DFT results

With r²SCAN, we obtain for bowieite (Rh2S3) a pressure coefficient of the highest-frequency mode of 4.2 cm-1/GPa, a mode Grüneisen parameter γ of the highest optical phonon of 1.57, a minimum phonon Gruneisen parameter with a low-frequency cutoff of 50 cm-1 of 0.6 and an elastic bulk modulus of 161 GPa.

Calculations on ZnCd3Se4 (I-42m) with r²SCAN (remark: without LO-TO splitting) yield a highest phonon wavenumber at q = 0 (without LO–TO splitting) of 202 cm⁻¹.

With r2SCAN+rVV10, we obtain for Rh4BaSb12 (Im-3) a DOS at EF with SOC of 0.49 per eV per atom.

Calculations on CuZnP (R3m) with r²SCAN yield a real permittivity ε′ at 633 nm of 16 and an ε2 at 633 nm of 4.6.

Experimentally, unstrained Zr3O (R-3c) has a volume of 17.83 Å³/atom (diffraction). Calculations on Zr3O (R-3c) (uniaxially strained by +2.25% along [11-20]) with HSE06 yield a volume of 18.0 Å^3/atom.

Calculations on Mg2LaGe2 (P4/mmm) with r²SCAN yield a lanthanum 5d density of states at the Fermi energy per eV per lanthanum atom of 0.53, a lanthanum 4f density of states at the Fermi energy per eV per lanthanum atom of 0.11, a germanium 4s density of states at the Fermi energy per eV per germanium atom of 0.034 and a germanium 4p density of states at the Fermi energy per eV per germanium atom of 0.30.

Calculations on AuSb2 (Cmcm) with r2SCAN+rVV10 yield an absorption cross section per particle volume (C_abs/V) for a small sphere immersed in water, 400 to 700 nm of 6.4 μm²/μm³ and an absorption cross section per particle volume (C_abs/V) for a small sphere immersed in water, 700 to 1350 nm of 1.4 μm²/μm³.

Calculations on TiIrAuCu (Pmmm) with PBEsol yield a lowest zone-center optical phonon frequency (negative if imaginary) of 89.49 cm⁻¹.

Calculations on SrCa2WN4 (Pmn21) (at 300 K) with r²SCAN yield a median free path of the heat carriers of 52 nm, a κ-weighted median phonon speed of 2.6 km/s and a median relaxation time τ of the heat carriers of 19 ps.

Calculations on CaH4P2O4 (C2/c) with r2SCAN+rVV10 yield a conduction-band effective mass of 2.70 mₑ.

With r²SCAN, we obtain for Au2CuMg (P4/mmm) an average net Bader charge per Mg atom of 1.63 e, an average net Bader charge per Cu atom of 0.28 e and an average net Bader charge per Au atom of -0.96 e.

With r2SCAN+rVV10, we obtain for Co2PdTa4S12 (C2/m) a plasma frequency ωp of 0.46 eV, an rms Fermi velocity ⟨v_F²⟩^(1/2) of 2.36 ×10⁵ m/s, an interconnect figure of merit ρλ of 608 ×10⁻¹⁶ Ω m², an ωp,min of 0.09 eV, a maximum plasma energy ħω_p of 0.73 eV and a figure of merit ρλ along the optimal transport axis of 267 ×10⁻¹⁶ Ω m².

Calculations on LiZnGe (P-6m2) with r²SCAN yield an absorption cross section per particle volume (C_abs/V) for a small sphere immersed in water, 400 to 700 nm of 7.1 μm²/μm³ and an absorption cross section per particle volume (C_abs/V) for a small sphere immersed in water, 700 to 1350 nm of 7.0 μm²/μm³.

With r²SCAN, we obtain for Pd2LaBa (P2_1/m) a zz component of the Ba electric-field-gradient tensor in its principal axis system of -6.43 ×10²¹ V/m², an asymmetry parameter η of the Ba EFG tensor of 0.51, a Ba quadrupolar coupling constant CQ (absolute value) of 36.7 MHz, a highest Ba NQR frequency of 19.1 MHz, a zz component of the La electric-field-gradient tensor in its principal axis system of 4.52 ×10²¹ V/m² and an asymmetry parameter η of the La EFG tensor of 0.48.

With r²SCAN, we obtain for CoY2Sb (P2_1/m) a number of electrons in occupied 5p states per Sb atom of 3.9 and a barycentre of the filled part of the Sb 5p band referenced to the Fermi energy of -3.14 eV.

Calculations on ZnNiC4N4(1 0 0) (P4_2/mcm) (top layer half a plane of Zn, then 2 N, from the bulk band edges) with r²SCAN yield a surface electron affinity χ of 3.64 eV.